Calculations on TcO₃F in P2₁/c with DFT (PBE) yield a theoretical smallest direct gap of 2.73 eV.
Calculations on the sodium magnesium tin telluride Na₂MgSnTe₄ in I4̄2m with hybrid DFT (HSE06) yield a theoretical smallest direct gap of 1.57 eV.
Calculations on chalcopyrite NaPN2 in I-42d with hybrid DFT (HSE06) yield a theoretical smallest direct gap of 6.31 eV and a D_calc of 3.17 g/cc.
Calculations on the cesium rubidium lutetium chloride Cs₂RbLuCl₆ in Fm3̄m with r2SCAN0 yield a theoretical smallest direct gap of 7.46 eV and a D_calc of 3.38 g/cc.
Calculations on Th2N2Se in P-3m1 with hybrid DFT (HSE06) yield a theoretical smallest direct gap of 2.45 eV.
With hybrid DFT (HSE06), we obtain for PbC2O4 in P-1 a theoretical smallest direct gap of 4.18 eV.
Calculations on LuMnAsSe in Pmmn with hybrid DFT (HSE06) yield a theoretical smallest direct gap of 0.70 eV.
Calculations on Li₄SCl₂ in R3̄m with DFT (r2SCAN) yield a theoretical smallest direct gap of 5.12 eV.
With DFT (r2SCAN), we obtain for V2O5 in I41 a theoretical smallest direct gap of 3.37 eV. Measurements on V2O5 (Pmmn) find a smallest direct gap of 2.3 eV (powder, diffuse reflectance).
Calculations on the bismuth vanadium oxide BiVO₄ in R3 with DFT (PBE) yield a theoretical smallest direct gap of 2.56 eV.
Calculations on K2O in C2/m with hybrid DFT (HSE06) yield a theoretical smallest direct gap of 1.25 eV, a D_calc of 1.72 g/cc and a decomposition energy ΔE_d (compound minus competing phases) of 86 meV/atom. When K2O (phase not stated) is measured, the density is 2.32 g/cm³ (293 K, cubic).
Calculations on the magnesium niobium nitride Mg₂NbN₃ in Cm with hybrid DFT (HSE06) yield a theoretical smallest direct gap of 2.88 eV.
With rev-vdW-DF2, we obtain for the barium telluride BaTe₂ in I4/mcm a theoretical smallest direct gap of 1.15 eV.
With hybrid DFT (HSE06), we obtain for half-Heusler NaMgP in F4̄3m a theoretical smallest direct gap of 2.38 eV.
Calculations on Rh₃SeI₇ in P3m1 with hybrid DFT (HSE06) yield a theoretical smallest direct gap of 1.54 eV.
Calculations on CdSbS₂Br in C2/m with hybrid DFT (HSE06) yield a theoretical smallest direct gap of 2.38 eV.